tetragonal SmMg2H7 (P4_12_12) / r²SCAN / isochoric heat capacity (50 K): 19 J/(mol K) / isochoric heat capacity (100 K): 44 J/(mol K) / isochoric heat capacity (200 K): 77 J/(mol K) / isochoric heat capacity (298 K): 110 J/(mol K) / isochoric heat capacity (600 K): 184 J/(mol K) / isochoric heat capacity (1000 K): 221 J/(mol K)
orthorhombic Y2Cu2O5 (Pna2_1) / r²SCAN / vibrational entropy (50 K): 11.7 J/(mol K) / vibrational entropy (100 K): 46.8 J/(mol K) / vibrational entropy (200 K): 124.2 J/(mol K) / vibrational entropy (298 K): 190.8 J/(mol K) / vibrational entropy (600 K): 330.3 J/(mol K) / vibrational entropy (1000 K): 441.0 J/(mol K); vs measured: standard entropy = 196.5 J/(mol K) (powder, 298.15 K, adiabatic calorimetry)
tetragonal Sc2AuGa (P4/mmm) / r²SCAN / energy above hull: 28 meV/atom / cohesive energy: 4.32 eV/atom / states at Fermi level: 0.66 per eV per atom / unenhanced Sommerfeld coefficient: 6.20 mJ/(mol K²) / density: 7.72 g/cm³ / formation energy with spin-orbit coupling: -0.760 eV/atom
hexagonal gadolinia (Gd2O3) / r²SCAN / vibrational entropy (50 K): 11.0 J/(mol K) / vibrational entropy (100 K): 36.0 J/(mol K) / vibrational entropy (200 K): 84.0 J/(mol K) / vibrational entropy (298 K): 122.5 J/(mol K) / vibrational entropy (600 K): 201.0 J/(mol K) / vibrational entropy (1000 K): 263.0 J/(mol K); vs measured: Gd2O3 (cubic, Ia-3): standard entropy = 150.6 J/(mol K) (298.15 K)